| compound | symmetry | case | functional | remark | result | experiment |
|---|---|---|---|---|---|---|
| Ta3W2Si3C | P63/mcm | - | PBE | - | E_form -0.4 eV/atom | - |
| Na2PtH4 | I4/mmm | - | r2SCAN+rVV10 | - | volume per atom 13 A^3/atom | volume 13.49 Å³/atom (diffraction) |
| Re5Os2B4 | R-3m | - | r2SCAN | - | modulus of elasticity in shear 207 GPa; Young modulus 525 GPa | - |
| KCuSe | P63/mmc | - | r2SCAN+rVV10 | - | D_calc 4.27 g/cc; cohesive energy 3.39 eV/atom | - |
| TiSi2S4Br3 | Imma | - | r2SCAN+rVV10 | - | total magnetic moment per atom 0.0 μB/atom | - |
| La3Y2Sb3As | P63/mcm | - | r2SCAN | - | total magnetic moment per atom 0.3 μB/atom | - |
| NaAg3S2 | C2/m | - | r2SCAN+rVV10 | - | modulus of elasticity in shear 11 GPa; Young modulus 30 GPa | - |
| KNa2B3O6 | Cc | - | HSE06, on the structure from r2SCAN, of the electrons alone, at long wavelengths | - | HSE06 refractive index 1.516; optical birefringence from the HSE06 hybrid functional 0.104 | - |
| ZnMn4O5 | P3m1 | - | r2SCAN+U | - | calculated electronic band gap 0.0 eV | - |
| half-Heusler ScNiSb | F-43m | under 2.5 GPa | PBEsol | doubtful: the gap is so narrow that the bands may be inverted | m_h* (harmonic average over directions) 0.362 m0 | - |
| rock-salt barium sulfide | - | (111) plane strained biaxially by +0.75% | PET-OMat-S (machine-learned potential) | - | volume per atom 34 A^3/atom | unstrained BaS (Fm-3m): volume 32.58 Å³/atom (diffraction) |
| gamma-TiCu | P4/nmm | -2.4% biaxial strain in the (110) plane | r2SCAN | - | D(E) averaged from about 0.2 eV below to about 0.2 eV above E_F 0.546 states/eV per atom; average Fermi velocity 4.092 10⁵ m/s; energy difference ΔE with respect to the unstrained lattice 15.47 meV per atom; mean in-plane stress (negative in compression) -7.799 GPa | - |
| K2CuInCl6 | R3 | - | rev-vdW-DF2 | - | E_form -1.5 eV/atom | - |
| TiSiC2 | R3m | - | r2SCAN | - | m_h* (harmonic average over directions) 1.365 m0; VRH shear modulus G 77.55 GPa; VRH-averaged elastic modulus E 204.9 GPa; elastic stiffness constant C11 360.3 GPa; elastic stiffness constant C12 108.0 GPa | - |
| Ti6Ru5Cu3 | P4/mmm | - | PBE, from the Fermi surface | - | ⟨ω_p⟩ 3.08 eV | - |
| Ca2La3Ge3 | P63/mcm | - | PBEsol | - | E_form -0.7 eV/atom | - |
| Hf3Al3C5 | P63/mmc | - | r2SCAN | - | D_calc 8.60 g/cc; decomposition energy (negative if stable) -4 meV per atom; cohesive energy 6.89 eV/atom; D(E_F) 0.07 per eV per atom | - |
| fluorite cadmium fluoride | Fm-3m | (001) plane strained biaxially by +1.6% | MS2 | - | volume per atom 13 A^3/atom | unstrained CdF2 (Fm-3m): volume 13.03 Å³/atom (diffraction) |
| GdV2B6 | Immm | - | PBE | - | total magnetic moment per atom 0.7 μB/atom | - |
| InAl2BP4 | P3m1 | [0001] axis strained uniaxially by -0.75% | r2SCAN | - | calculated lowest direct bandgap 0.364 eV | - |
| Mo5Re3 | P42/nnm | - | r2SCAN | - | total magnetic moment per atom 0.0 μB/atom | - |
| Cd4Se3S | Cm | - | PET-OMAD-S (machine-learned potential) | - | volume per atom 27 A^3/atom | - |
| Ac2CoGaO6 | Fm-3m | - | r2SCAN+U | - | E_form -2.8 eV/atom | - |
| Ca2BeSb2 | Ibam | - | HSE06 | - | calculated E_g^dir 0.99 eV | - |
| LaHgI5 | Cm | - | r2SCAN | - | effective mass of electrons 1.00 m0 | - |
| Sr2Mg2In | Immm | wavelength: 350, thickness: 10 | PBEsol, for the best-conducting or the mean polarisation | above a zero of ε1 at 0.56 eV that is too damped to count | lowest plasmon energy for the most conductive or the average polarisation 9.36 eV | - |
| Ta2Si (ditantalum silicide) | I4/mcm | under 8 GPa | PBEsol | - | ρλ along the c-axis 15.22 10⁻¹⁶ Ω m² | - |
| AuCrS2 | R-3m | - | r2SCAN+rVV10 | - | D_calc 6.86 g/cc; decomposition energy (negative if stable) -60 meV per atom; cohesive energy 4.17 eV/atom | - |
| ZrNCl (zirconium nitride chloride) | P-3m1 | - | r2SCAN+D4 | - | D_calc 4.21 g/cc; decomposition energy (negative if stable) 6 meV per atom | - |
| TlNi2Se3 | R-3m | - | r2SCAN+rVV10 | - | volume per atom 21 A^3/atom | - |
| BaCdSbH | P3m1 | - | r2SCAN | - | calculated E_g^dir 1.45 eV | - |
| SrPd3P | P4/nmm | - | r2SCAN | - | E_form -0.8 eV/atom | - |